When Rb2K3AuP2 (P6_3/mmc) is calculated with HSE06, the calculated least direct gap is 1.13 eV, the calculated band gap with spin-orbit coupling is 1.01 eV and the calculated least direct gap with spin-orbit coupling is 1.07 eV. We ran mBEEF on FeBr3 (R-3) (at a pressure of 1 GPa) and found that its largest spin moment on one atom is 3.896 μB. When FeBr3 (R-3) at ambient pressure is measured, the ordered moment is 4.9 μB (single crystal, for Fe, 4.8 K, single-crystal neutron diffraction). We ran r²SCAN on SrMn3As3 (P6_3/m) and found that its magnetic moment is 0.00 μB/atom. We ran r²SCAN on double perovskite Cs2NaScF6 and found that its field gradient Vzz (Cs) is 0.00 ×10²¹ V/m², its field gradient Vzz (Na) is 0.00 ×10²¹ V/m², its field gradient Vzz (Sc) is 0.00 ×10²¹ V/m², its field gradient Vzz (F) is 2.94 ×10²¹ V/m² and its field gradient's asymmetry (F) is 0.00. When Ce2PaO4Se (P4/mmm) is calculated with r2SCAN+U, the sizes of spin moments (with spin-orbit coupling, Ce) is 0.95 μB, the sizes of spin moments (with spin-orbit coupling, Pa) is 0.56 μB and the net spin moment (with spin-orbit coupling) is 2.85 μB per formula unit. When TaSi (Immm) is calculated with r²SCAN, the unscreened plasma energy of free electrons is 2.21 eV, the least unscreened plasma energy over polarisations is 2.11 eV, the lowest plasmon is 20.67 eV, the sunlight absorbed by an opaque piece is 47 %, the daylight through a 10 nm film is 23 % and the width of hyperbolic range is 0.00 eV. We ran r²SCAN on Ti2Mn4Ga3 (C2/m) and found that its states at the Fermi level is 0.24 per eV per atom. We ran r2SCAN+U on Rb2NaCrF6 (Fm-3m) and found that its elastic constant (C11) is 90.8 GPa, its elastic constant (C12) is 27.9 GPa and its elastic constant (C44) is 27.9 GPa. When the neutral sulfur self-interstitial in CdHg4SSe4 (Imm2) (30-atom supercell) is calculated with r²SCAN, the largest shift of a host atom is 1.140 Å. We ran r2SCAN with HSE06 band edges on Y on Zr's site in ZrO2 (Pca21) (in the growth that favours it most) and found that its formation energy with Fermi level at valence band top (charge +1) is 1.32 eV, its formation energy with Fermi level at valence band top (charge 0) is 1.99 eV and its formation energy with Fermi level at valence band top (charge -1) is 2.73 eV. When the TaN(100)/PtSe2 monolayer junction is calculated with r2SCAN+rVV10 (remark: the sheet didn't stay whole), the spacing is 2.59 Å, the work function of the contact is 3.14 eV and the change of vacuum level on adding the sheet is 1.70 eV. When C4H10Cl2N10Zn (C2/c) is calculated with r2SCAN+rVV10, the quadrupole coupling size (Cl) is 18.9 MHz and the highest NQR line (Cl) is 9.46 MHz. We ran r²SCAN on sodalite-type Li4Al3Si3O12Cl and found that its mean phonon frequency (Li) is 338 cm-1, its mean phonon frequency (Al) is 492 cm-1, its mean phonon frequency (Si) is 600 cm-1, its mean phonon frequency (O) is 527 cm-1 and its mean phonon frequency (Cl) is 112 cm-1. We ran RPA@r2SCAN on YRu3B2 (P6/mmm) and found that its formation energy is -0.46 eV/atom. We ran HSE06 + SOC on free carriers (electrons) in Ca2ScNbO6 (P2_1/c) and found that its highest power factor over relaxation time (300 K) is 23 ×10¹⁰ W/(m K² s), its highest power factor over relaxation time (600 K) is 53 ×10¹⁰ W/(m K² s) and its highest power factor over relaxation time (900 K) is 76 ×10¹⁰ W/(m K² s). When LaRuSi2 (P2_1/m) is calculated with r²SCAN, the volume is 19.1 Å³/atom. When Er7C2NI12 (P-1) is calculated with r2SCAN+rVV10 (remark: 4f levels left out), the energy above hull is 0.0 meV/atom, the density is 6.19 g/cm³ and the formation energy with spin-orbit coupling is -1.515 eV/atom. When Ca2GaSi3 (Fmmm) is calculated with r²SCAN, the formation energy is -0.43 eV/atom. When ZrTa2Mo (P4/mmm) is calculated with HSE06, the lowest optical phonon at the zone centre (negative if imaginary) is 77.92 cm⁻¹. We ran r2SCAN+rVV10 on Hg2SiTe4 (I-4) and found that its highest phonon frequency is 373 cm-1, its highest longitudinal phonon frequency at gamma is 373 cm-1, its mean phonon frequency is 121 cm-1, its Debye temperature of the mean phonon frequency is 233 K, its widest phonon gap is 175 cm-1 and its zero point energy is 22.6 meV/atom. We ran HSE06 on ordered Mg0.5Zn0.5Te (Pmn2_1) (+1% uniaxial deformation along [100]) and found that its lattice constant a is 4.484 Å, its lattice constant b is 8.938 Å, its lattice constant c is 6.265 Å, its density is 4.561 g/cm³, its mean distance to the nearest neighbour is 2.694 Å and its shortest distance from Zn to its first shell of neighbours is 2.664 Å. We ran r²SCAN on Sc3Mn2RuGe3 (Amm2) and found that its field gradient Vzz (Mn) is -3.03 ×10²¹ V/m², its field gradient's asymmetry (Mn) is 0.20, its quadrupole coupling size (Mn) is 24.2 MHz, its highest NQR line (Mn) is 7.20 MHz, its field gradient Vzz (Ru) is 2.90 ×10²¹ V/m² and its field gradient's asymmetry (Ru) is 0.11. We ran r2SCAN+rVV10 on C3H6Br2Cu2N6 (P21/m) and found that its energy above hull is 50 meV/atom, its cohesive energy is 4.32 eV/atom and its density is 3.09 g/cm³. When Ba2ZnIn (P4/mmm) is calculated with r²SCAN, the formation energy is -0.34 eV/atom.